First-principles data

Formula, Symmetry, Functional, Atomic volume [Å³/atom], experiment
galena (lead sulfide), "Fm-3m, no. 225", r2SCAN-L, 26.7, "volume = 26.06 Å³/atom (250 K, diffraction)"
CuScZrS4, "Imma, no. 74", r2SCAN meta-GGA, 20.2, -
CaBe7Sn8Sb16, "I-4, no. 82", HSEsol, 28.4, -
PdNi2Sn, "P4/mmm, no. 123", r2SCAN meta-GGA, 13.8, -